Simulation summary

At the PBEsol level, C1 Nb1 Si1 Sn1 [Pmn2₁] shows an atomic volume of 15.4 A^3/atom.

At the PBEsol level, C1 N1 Na1 O1 [R3m] (at 5 GPa) shows an atomic volume of 12.3 A^3/atom. Experimentally, C1 N1 Na1 O1 (R3m) at ambient pressure has a volume of 13.93 Å³/atom (diffraction).

At the r2SCAN level, sodium trioxovanadate(V) [R3m] shows an atomic volume of 10.9 A^3/atom. In the lab, NaVO3 (Cc) shows a volume of 13.74 Å³/atom (diffraction).

According to r2SCAN, lithium barium cadmium antimonide (Li₂BaCdSb₂) [P3m1] has an atomic volume of 27.2 A^3/atom.

At the r2SCAN level, lithium vanadium phosphide (Li₂VP₂) [P-3m1] shows an atomic volume of 14.8 A^3/atom.

According to vdW-DF-C09, aluminium antimonide [F-43m] has an atomic volume of 29.8 A^3/atom. In the lab, it shows a volume of 28.86 Å³/atom (diffraction).

According to r2SCAN, LiAsSe [P2/c] has an atomic volume of 23.9 A^3/atom.

According to PBE, gallium aluminum nitride (GaAl₃N₄) [P3m1] (-0.5% biaxial strain in the (0001) plane) has an atomic volume of 11.0 A^3/atom.

At the PBE level, silver chloride (AgCl₃) [C2] shows an atomic volume of 31.3 A^3/atom.

According to r2SCAN, beryllium zinc phosphide (Be₂Zn₂P₃) [I-4m2] has an atomic volume of 16.2 A^3/atom.

At the r2SCAN+U level, manganese hafnium oxide (MnHfO₃) [R3c] shows an atomic volume of 12.1 A^3/atom.

According to r2SCAN, AgCuAl [F-43m] has an atomic volume of 16.8 A^3/atom.

According to PBE, L10 PtZn has an atomic volume of 14.6 A^3/atom. Measurements on it find a volume of 14.40 Å³/atom (diffraction).

At the PET-OMAD-S (machine-learned potential) level, magnesium mercury zinc telluride (MgHgZnTe₃) [P3m1] shows an atomic volume of 31.9 A^3/atom.

According to PBEsol, fcc copper (at 1.5 GPa) has an atomic volume of 11.2 A^3/atom. As measured, Cu (Fm-3m) at ambient pressure has a volume of 11.79 Å³/atom (293 K, diffraction).

At the r2SCAN level, lithium calcium fluoride (Li₃CaF₅) [Cmcm] shows an atomic volume of 10.0 A^3/atom.

At the r2SCANh level, NaLiO [P4/nmm] shows an atomic volume of 9.8 A^3/atom.

According to r2SCAN+rVV10, rhodium(III) oxide hydroxide [P2₁2₁2₁] (no spin) has an atomic volume of 8.1 A^3/atom.

At the r2SCAN level, Li2CaPH [P4/mmm] shows an atomic volume of 15.1 A^3/atom.

According to HSE06, Ba1 O3 S2 [Pnma] has an atomic volume of 17.3 A^3/atom.

According to r2SCAN, molybdenum(III) fluoride [R-3c] has an atomic volume of 14.2 A^3/atom. Measurements on it find a volume of 14.10 Å³/atom (diffraction).

According to PBEsol, 3C-gallium(III) phosphide (at 2 GPa) has an atomic volume of 19.6 A^3/atom. Measurements on GaP (F-43m) at ambient pressure find a volume of 20.24 Å³/atom (diffraction).

According to PET-OMAD-S (machine-learned potential), cadmium zinc telluride (Cd₂ZnTe₃) [I-4m2] has an atomic volume of 32.1 A^3/atom.

According to LDA, 3R-WS2 [R3m] has an atomic volume of 16.9 A^3/atom. When it is measured, the volume is 17.74 Å³/atom (diffraction).